Ca3SiO (Imma), +2% biaxial strain in the (001) plane, other dimensions held | LDA | calculated band gap 0.00 eV [measured: unstrained Ca3SiO (Imma): band gap 0.87 eV (powder, diffuse reflectance)]
SrMgP3O2N5 (P21/c), Mn atom occupying a Mg lattice site (MnMg), in the growth that favours it most | r²SCAN with HSE06 band edges | formation energy with Fermi level at valence band top (charge -1) 5.84 eV | formation energy with Fermi level at valence band top (charge -2) 11.84 eV | formation energy with Fermi level at valence band top (charge -3) 16.66 eV